Computed values

DFT-LDA run on AgCd2AlO4 in I-42m, #121 finished: electronic density of states near the Fermi level (within about 0.4 eV) = 0.222 states/eV per atom
r²SCAN run on magnetite (Fe3O4) in Fd-3m, -3% uniaxial strain along [001] finished: electronic density of states near the Fermi level (within about 0.4 eV) = 0.473 states/eV per atom, spin polarization near the Fermi level = -99.84 %, maximum site-projected spin moment = 3.950 μB, E(ε) − E(0) = 3.978 meV/atom, stress along the uniaxial loading direction (positive for tension) = -3.735 GPa; vs measured: unstrained Fe3O4 (Fd-3m): ordered moment = 3.6 μB (single crystal, for Fe, 298 K, B (octahedral) site, possibly 1.2% Ti, room temperature uncertain)
r²SCAN run on ScHfCuGa in F-43m, #216, neutral Sc-on-Cu antisite (Sc_Cu), supercell of 32 atoms finished: electronic density of states near the Fermi level (within about 0.4 eV) = 0.593 states/eV per atom, spin polarization near the Fermi level = 10.81 %, M_tot per cell = 9.201 μB, maximum site-projected spin moment = 0.932 μB
HSE run on Hf5Te4 in I4/m, Y substituting for Hf (12-fold site), 6.67% Y finished: electronic density of states near the Fermi level (within about 0.4 eV) = 0.460 states/eV per atom
mTASK run on MnB2 in P6/mmm, -1.2% uniaxial strain along [0001] finished: electronic density of states near the Fermi level (within about 0.4 eV) = 0.086 states/eV per atom, maximum site-projected spin moment = 3.209 μB; vs measured: unstrained MnB2 (P6/mmm): ordered moment = 2.6 μB (powder, for Mn, neutron diffraction)
vdW-DF2 run on MgY2Rh4P3 in C222 finished: electronic density of states near the Fermi level (within about 0.4 eV) = 0.464 states/eV per atom